First-principles data

When K3NaNp2Se6 (C2/m) is calculated with r2SCAN+rVV10, the hole mass (along b) is 6.3 m_e, the hole mass (at 13° from the normal to the bc plane) is 7.5 m_e and the hole mass (at 13° from c) is 15 m_e.
We ran r2SCAN on monoclinic CaO13P3Sb3 (P21/m) and found that its computed least direct gap is 2.53 eV and its computed band gap with spin-orbit coupling is 2.47 eV.
When monoclinic Cl5MnNaTl (C2/c) is calculated with r2SCAN+U+rVV10, the sizes of spin moments (with spin-orbit coupling, Mn) is 3.72 μB and the net spin moment (with spin-orbit coupling) is 4.00 μB per formula unit.
We ran r2SCAN+SOC on YAu3Ge (P4mm) and found that its volume is 20.1 Å³/atom.
When orthorhombic GaLi3P2 (Ibam) is calculated with HSE06, the computed band gap is 1.04 eV. As measured, GaLi3P2 (Cmce) has a band gap of 2.18 eV (powder, UV-Vis reflectance).
When CaSc3Ni8 (R3m) is calculated with r2SCAN, the permittivity at 633 nm (ε1) is -9.1 and the permittivity at 633 nm (ε2) is 22.
When a statistically disordered mixed crystal of Co0.5Ni1.5MnGa (Fm-3m) is calculated with r2SCAN, the mixing energy is -38.4 meV/atom, the interaction parameter is -0.409 eV per shared site, the net spin moment is 1.30 μB/atom, the density is 8.39 g/cm³ and the volume above Vegard's law is 1.0 %.
When the tetragonal RuV2(001) surface (I4/mmm) is calculated with r2SCAN, the surface energy is 3.22 J/m2.